Calculated properties

| Formula | Symmetry | System | Theory | Remark | Result | lab value |
|---|---|---|---|---|---|---|
| monoclinic ZnAs<sub>2</sub>(100)/orthorhombic Bi<sub>2</sub>TeO<sub>6</sub>(010) | - | - | r²SCAN+rVV10 with HSE06 band edges | - | valence band discontinuity ΔE<sub>v</sub> (positive if higher in ZnAs<sub>2</sub>) 2.35 eV; conduction band discontinuity ΔE<sub>c</sub> (positive if higher in ZnAs<sub>2</sub>) 0.266 eV | - |
| monoclinic barium zinc bismuth phosphide Ba<sub>2</sub>ZnBiP | P2<sub>1</sub>/m, No. 11 | - | HSE06 + spin-orbit coupling | - | largest principal value of the undoped σ/τ tensor at 600 K 0.032 ×10¹⁸ per Ω m s; largest principal value of the undoped σ/τ tensor at 900 K 0.46 ×10¹⁸ per Ω m s; second-largest principal value of intrinsic σ/τ at 600 K 0.0081 ×10¹⁸ per Ω m s; second-largest principal value of intrinsic σ/τ at 900 K 0.11 ×10¹⁸ per Ω m s; smallest eigenvalue of the σ/τ tensor at zero doping and 600 K 0.0059 ×10¹⁸ per Ω m s; smallest eigenvalue of the σ/τ tensor at zero doping and 900 K 0.075 ×10¹⁸ per Ω m s | - |
| trigonal YAgP<sub>2</sub>Se<sub>6</sub> | P-31c, No. 163 | - | r²SCAN+rVV10 | - | averaged Ag self-IFC 13 N/m; averaged Y self-IFC 128 N/m; averaged P self-IFC 290 N/m; averaged Se self-IFC 121 N/m | - |
| rhombohedral Ag-Zn compound Ag<sub>2</sub>Zn<sub>3</sub> | R-3m, No. 166 | - | r2SCAN | - | n(Ag 4d) per atom summed over filled states 9.9; occupied Ag 4d band centre relative to E<sub>F</sub> -5.36 eV; n(Zn 3d) per atom summed over filled states 10; occupied Zn 3d band centre relative to E<sub>F</sub> -7.80 eV | - |
| cubic Sc-Zr-Ru-Zn compound ScZrRuZn | F-43m, No. 216 | - | r2SCAN | - | E<sub>form</sub> -0.48 eV per atom | - |
| Mg3MnO4 | R-3m | temperature: 300, mass of: Mn, mass: 24.3 | Boltzmann equation in r²SCAN+U, with Mn's mass set to 24.3 | without scattering by spins | lattice thermal conductivity along the b axis at 300 K (BTE, r2SCAN+U) with the atomic mass of one element modified 29.44 W/(m·K); κ<sub>L</sub> along c at 300 K (r2SCAN+U BTE, modified mass for one element) 27.27 W/(m·K) | - |
| orthorhombic Y-Pd-Al compound Y<sub>5</sub>Pd<sub>2</sub>Al<sub>4</sub> | Pbam, No. 55 | - | r2SCAN | - | ε<sub>1</sub> at 633 nm -0.54; ε<sub>2</sub> at 633 nm 20 | - |
| hexagonal cesium platinum arsenide Cs<sub>5</sub>PtAs<sub>2</sub> | P6<sub>3</sub>/mmc, No. 194 | - | r²SCAN+rVV10 | - | magnitude of m<sub>s</sub>(Pt) with SOC 0.27 μB; net spin magnetisation including spin-orbit coupling 0.93 μB per formula unit | - |
| hexagonal La2O3 | P-3m1 | - | PBE+D3 | - | E<sub>form</sub> -3.48 eV per atom | formation enthalpy = -1792 kJ/mol (powder, 298.15 K, assessed combustion and solution calorimetry) |
| NaBa2PuO6 | Fm-3m | - | r2SCAN | - | effective mass of electrons 23.00 m_0 | - |
| rhombohedral magnesium zinc vanadium oxide Mg<sub>3</sub>ZnV<sub>2</sub>O<sub>8</sub> | R-3m, No. 166 | - | BEEF-vdW | doubtful: it includes the strain energy of another functional's geometry | energy of mixing ΔE<sub>mix</sub> (reference states: Mg<sub>2</sub>VO<sub>4</sub> and Zn<sub>2</sub>VO<sub>4</sub>, both in space group Fd-3m) -3.964 meV/atom | - |
| ScPdSn4 | I4/mcm | - | r2SCAN | - | G-modulus 29.1 GPa; elastic modulus 77.2 GPa; Poisson ratio 0.33; mass per unit volume 7.43 g/cm^3; hydrostatic bulk modulus 73.4 GPa; universal anisotropy 0.41 | - |
| monoclinic barium yttrium lithium selenide BaYLiSe<sub>3</sub> | P2<sub>1</sub>/m, No. 11 | - | LDA | - | harmonic mean of the directional hole effective masses 0.791 m_0 | - |
| rhombohedral Sr<sub>2</sub>CuO<sub>2</sub>Br | R-3m, No. 166 | Sr<sub>Cu</sub> defect | r²SCAN with HSE06 band edges | - | emission FWHM at 300 K for hole capture in charge state 0 0.43 eV | - |
| BaSrIn | F-43m | - | PBEsol | - | frequency of the lowest Γ-point optical mode (negative values denote imaginary frequencies) 89.11 cm-1; dimensionless electron–phonon coupling λ<sub>el</sub>-ph 0.329; electron mean free path (EMFP) at 300 K 4.153 nm | - |
| orthorhombic Sr<sub>2</sub>SnSeS<sub>3</sub> | Ama2, No. 40 | - | r²SCAN+rVV10 | - | E above hull 42 meV/atom; E<sub>coh</sub> per atom 4.35 eV per atom; mass per unit volume 4.02 g/cm^3; heat of formation with spin-orbit effects included -1.597 eV per atom | - |